First-principles data

1. bcc Fe: vdW-DF3-opt2 spin moment of Fe 2.18 μB [experiment: ordered moment = 2.18 μB (for Fe, net of 3d and 4s parts, neutron diffraction)]
2. hematite (Fe₂O₃): r2SCAN+D4 spin moment of Fe 3.69 μB [experiment: ordered moment = 5 μB (α, corundum, for Fe, approximate, neutron diffraction)]
3. D03 Fe₃Ga: HSE06 spin moment of Fe 3.24 μB [experiment: ordered moment = 2.5 μB (for Fe)]
4. orthorhombic Ba₂BiFeS₅ [No. 62]: BLYP spin moment of Fe 3.30 μB [experiment: ordered moment = 3.78 μB (for Fe, at a low temperature, by neutron diffraction, on a powder)]